Computed values

| Formula | Space group | Case | Functional | Remark | Phonon-limited resistivity at 300 K [μΩ cm] | expt. |
|---|---|---|---|---|---|---|
| ErIr3B2 | P6/mmm | - | r2SCAN | - | 52.0 | - |
| BaPdGa3 | I4mm | - | PBEsol | - | 23.4 | - |
| BaPd2As2 | P4/mmm | - | r2SCAN | - | 27.0 | - |
| beta-Sn | - | uniaxial strain ε = +3% along [110] | r2SCAN | - | 11.3 | unstrained Sn (I41/amd): resistivity 11.5 μΩ cm (293 K, bulk) |
| Nb2CSi | Imm2 | - | r2SCAN | doubtful: the cells may differ in a second way, such as a distortion that only some of them made, so their differences needn't come from the stated change | 64.7 | - |
| Na2Ca2N | P-3m1 | - | PBEsol | - | 7.7 | - |
| MgCuAl2 | Cmcm | - | r2SCAN | - | 6.3 | - |
| Y3CuIn2Al3 | P-62m | - | PBEsol | - | 37.9 | - |
| BaIrRhP2 | I-4m2 | - | PBEsol | - | 32.9 | - |
| NbP | P-6m2 | - | r2SCAN | - | 23.0 | NbP (non-centrosymmetric tetragonal, I41md): resistivity 33 μΩ cm (single crystal, 300 K, electrical transport) |